Simulation summary

hybrid DFT (HSE06) run on silver bromide (Ag5Br7) (P-1) finished: calculated E_gap = 0.00 eV
SCAN+rVV10 run on zirconium tantalum carbide (ZrTa2C2) (Immm) finished: calculated E_gap = 0.00 eV
DFT (r2SCAN) run on zirconium iron silicide (ZrFe4Si2) (Pnnm) finished: calculated E_gap = 0.00 eV
HSE06 with spin-orbit coupling run on BP (P42/mnm) finished: calculated E_gap = 1.07 eV; vs experiment: BP (F-43m): band gap = 2.0 eV (300 K)
optB86b-vdW run on intermetallic Rh2Ga2Sn (P-3m1) finished: calculated E_gap = 0.00 eV
TM run on scandium cobalt aluminum silicide (Sc3CoAl3Si2) (P-62m) finished: calculated E_gap = 0.00 eV
hybrid DFT (HSE06) run on rubidium magnesium neptunium bromide (RbMgNpBr6) (P-31c) finished: calculated E_gap = 3.83 eV
PBEsol+DMFT run on Fe3Pb (P63/mmc) finished: calculated E_gap = 0.00 eV